DFT results

* RaGa2Br6 (No. 146): r²SCAN+D3(BJ) atomic volume 37 Å3/atom
* V (No. 223): r2SCAN atomic volume 14 Å3/atom [experiment: V (Im-3m): volume = 13.86 Å³/atom (diffraction)]
* KCuO (No. 139), (001) in-plane biaxial strain of +1.5%: r2SCAN atomic volume 20 Å3/atom [experiment: unstrained KCuO (I4/mmm): volume = 19.82 Å³/atom (diffraction)]
* B2 ZrPd (Pm-3m): r2SCAN atomic volume 19 Å3/atom
* CrAu14Sn (No. 38): r2SCAN atomic volume 18 Å3/atom
* Zn3ScS4 (No. 65): PET-OMat-S (machine-learned potential) atomic volume 18 Å3/atom
* YPO4 (P6222): HSE06 atomic volume 20 Å3/atom [experiment: YPO4 (I41/amd): volume = 11.94 Å³/atom (diffraction)]
* LuGaO3 (No. 74): r2SCAN atomic volume 11 Å3/atom
* Ti3Co2Ir (P4/mmm): r2SCAN atomic volume 14 Å3/atom
* Ga5B3N7As (No. 156): rVV10 atomic volume 11 Å3/atom
* CdAlCrO4 (P4122): r²SCAN+U atomic volume 11 Å3/atom
* Zr5NiSb9 (No. 85): r2SCAN atomic volume 23 Å3/atom
* Ge13C (I-4m2), -1% biaxial strain in the (001) plane: HISS atomic volume 20 Å3/atom
* Y2AgCuO4 (No. 115): r2SCAN atomic volume 13 Å3/atom
* Na2Be2AsP (C2/m): PBEsol atomic volume 18 Å3/atom
* Zn3S2Se (No. 119), (100) in-plane biaxial strain of -1.5%: r2SCAN atomic volume 20 Å3/atom